Computed values

## Ni2LaSi3 in I4/mmm
r2SCAN results
E_f: -0.62 eV atom⁻¹

## orthorhombic Sr2Si, Si_{i}, optimal growth conditions for forming the defect
r2SCAN with HSE06 band edges results
E_form at the VBM (q = +4): 1.61 eV
E_form at the VBM (q = +3): 1.21 eV
E_form at the VBM (q = +2): 0.89 eV
E_form at the VBM (q = +1): 1.20 eV
E_form at the VBM (q = -1): 2.37 eV
E_form at the VBM (q = -2): 3.23 eV

## film of Zr2Ag on O-terminated diamond(001)
r2SCAN results
interfacial energy per unit area (γ_int): -5.49 J m⁻²

## PbSrGeS4 in P21/m
r2SCAN+rVV10 results
closest Ge–S contact distance: 2.19 Å
closest Pb–S contact distance: 2.94 Å
closest Sr–S contact distance: 2.95 Å

## Al2Cu4ZrHf in P-6m2
r2SCAN results
remark: metallic, and in good metals electrons carry most of the heat
B/G ratio: 1.81
longitudinal sound velocity vL: 5.58 km/s
vt: 3.15 km/s
vm: 3.51 km/s
Debye temperature (ΘD): 422 K
amorphous limit of the lattice thermal conductivity: 1.1 W m-1 K-1

## 2H-WS2 in P63/mmc, interstitial F, in the growth that favours it most
r2SCAN+rVV10 with HSE06 band edges results
formation energy for EF in the middle of the band gap: 1.84 eV

## Pb3SnSSe3 in R3m
PBEsol results
atomic volume: 27.2 A^3/atom

## Y2MoO6(100) deposited on BaWO4(112)
r2SCAN+rVV10 results
W_sep: 1.03 J m⁻²
minimum distance across the interface d_min: 1.99 Å
interface dipole Δ: 0.13 eV

## K4ZnAs2 in R-3m
r2SCAN+rVV10 results
elastic tensor component C11: 32.0 GPa
elastic tensor component C12: 10.7 GPa
elastic tensor component C13: 7.8 GPa
elastic tensor component C33: 44.2 GPa
elastic tensor component C44: 4.2 GPa
elastic tensor component C14: -0.2 GPa

## Ga2AuTi5 in I4/mcm
r2SCAN results
Vzz at the Ga nucleus: -4.87 ×10²¹ V/m²
electric field gradient asymmetry η at the gallium nucleus: 0.24
absolute value of eQV_zz/h at the gallium nucleus: 20.1 MHz
highest-frequency Ga NQR line: 10.2 MHz

## VTlFr2F6 in R-3m
r2SCAN+SOC results
orbital moment per V atom (M ∥ c): -0.030 μB
local orbital moment on V for spin quantisation along the a axis: -0.039 μB

## PdRuZr2Sb2 in I-42d, for T = 300 K
r2SCAN results
phonon thermal conductivity along the a axis: 13 W m-1 K-1
κL along b: 13 W m-1 K-1
phonon thermal conductivity parallel to c: 13 W m-1 K-1

## CaO in P63/mmc
r2SCAN results
atomic volume: 16.4 A^3/atom
lab value: CaO (Fm-3m): volume 13.92 Å³/atom (300 K, diffraction)

## V2NbBi2Cs3O12 in Cc, temperature: 300
Boltzmann equation in r2SCAN results
r²SCAN-calculated mean κph at 300 K: 0.63 W m-1 K-1
lowest directional κL at 300 K (r2SCAN, phonon BTE): 0.52 W m-1 K-1
lattice thermal conductivity anisotropy ratio κ_max/κ_min at 300 K (BTE, r2SCAN): 1.52
average frequency-normalised phonon linewidth at 300 K (Boltzmann transport, r2SCAN): 5.04 %
Wigner coherence term as a fraction of the total lattice thermal conductivity at 300 K (r2SCAN, Boltzmann transport): 51.89 %

## Ti2Se9 in P-1
r2SCAN+rVV10 results
me*: 1.40 m_e

## D022-Al3Sc
r2SCAN results
average interband ε₂ between 800 and 2500 nm: 25

## SmSF in P4/nmm
r2SCAN results
highest infrared-active longitudinal optical mode frequency: 417 1/cm

## GaIn3P4 in I-42m, (102) slab
r2SCAN results
remark: on (102), C next to In, H to P
activation barrier Ea for dissociative adsorption of CH4(g) calculated with the r2SCAN functional: 1.582 eV
dissociation barrier of adsorbed CH4 (r2SCAN): 1.70 eV
transition-state energy ETS for dissociative adsorption of CH4 (r²SCAN): 1.58 eV
r2SCAN energy of CH4 fragments coadsorbed on neighboring sites: 0.23 eV

## Ni5GeSb in P4/mmm
r2SCAN results
imaginary part of the dielectric constant due to interband transitions at 0.5 eV: 48
imaginary part of the dielectric constant due to interband transitions at 0.75 eV: 61
imaginary part of the dielectric constant due to interband transitions at 1 eV: 58
imaginary part of the dielectric constant due to interband transitions at 1.25 eV: 48
imaginary part of the dielectric constant due to interband transitions at 1.5 eV: 32
imaginary part of the dielectric constant due to interband transitions at 2 eV: 18

## LaSr2Sb2 in P-3m1
r2SCAN+rVV10 results
La 5d partial density of states at the Fermi level per eV per La atom: 0.98
La 4f partial density of states at the Fermi level per eV per La atom: 0.072
Sr 4d partial density of states at the Fermi level per eV per Sr atom: 0.45
Sb 5s partial density of states at the Fermi level per eV per Sb atom: 0.005
Sb 5p partial density of states at the Fermi level per eV per Sb atom: 0.045

## CaMnAl4SiO3(PO4)3(OH)5 in C2/m
r2SCAN+U results
absolute value of eQV_zz/h at the manganese nucleus: 46.3 MHz
highest-frequency Mn NQR line: 13.7 MHz
Vzz at the Si nucleus: 1.85 ×10²¹ V/m²
electric field gradient asymmetry η at the silicon nucleus: 0.11

## Ag5Mg7Ba in Imm2
r2SCAN results
E_f: -0.14 eV atom⁻¹

## VPO4 in Pnma
r2SCAN+U results
electron DOS mass mde: 8.2 m_e
electron effective density of states (Nc) at 300 K: 5.9e+20 per cm³
energy offset of the next same-spin conduction band: 0.00 eV
hole eff. mass: 5.2 m_e
density-of-states mass md* for holes: 7.4 m_e
effective density of states in the valence band at 300 K: 5.1e+20 per cm³

## Pu2LiKO4 in Cmcm
r2SCAN results
me*: 2.00 m_e

## Zn3BeTe4 in P-43m, +1.5% (001) biaxial strain
PBEsol results
lowest optical-branch frequency at the BZ center (negative for an imaginary mode): 50.87 1/cm
mean high-frequency relative permittivity: 8.627
direction-averaged n(0): 2.937
refractive index difference ne − no: -0.032

## SiBCNH3Cl5 in P21/m
r2SCAN results
r2SCAN Eg w/o SOC: 5.37 eV

## MnCoS4 in P21/c
r2SCAN results
per-atom electron population of the occupied Co(3d) states: 7.6
occupied Co 3d band centre relative to EF: -2.32 eV
per-atom electron population of the occupied Mn(3d) states: 5.3
occupied Mn 3d band centre relative to EF: -3.40 eV
per-atom electron population of the occupied S(3p) states: 4.5
occupied S 3p band centre relative to EF: -4.59 eV

## Be3ZnO4 in I-42m
r2SCAN results
vibrational frequency with the highest IR intensity: 588 1/cm
infrared intensity IIR of the strongest IR-active phonon: 1887 km/mol
IR intensity summed over all modes: 6248 km/mol
highest infrared-active longitudinal optical mode frequency: 973 1/cm

## TaRuSb(110) deposited on Cu2O(110)
r2SCAN+rVV10 results
minimum distance across the interface d_min: 2.03 Å

## TiMgB4 in Immm
r2SCAN results
elastic tensor component C44: 151 GPa
elastic tensor component C55: 162 GPa
elastic tensor component C66: 256 GPa

## Ta2ZrHfGe2 in I4mm
vdW-DF2 results
calculated VBM–CBM gap: 0.00 eV

## Mo5P4 in I4/m
r2SCAN results
free-carrier plasma frequency: 3.57 eV
rms electron group velocity at EF: 4.64 ×10⁵ m/s
ρλ: 18.4 ×10⁻¹⁶ Ω m²
minimum plasma frequency: 2.43 eV
maximum Drude plasma frequency: 5.14 eV
ρλ product along the best axis: 8.83 ×10⁻¹⁶ Ω m²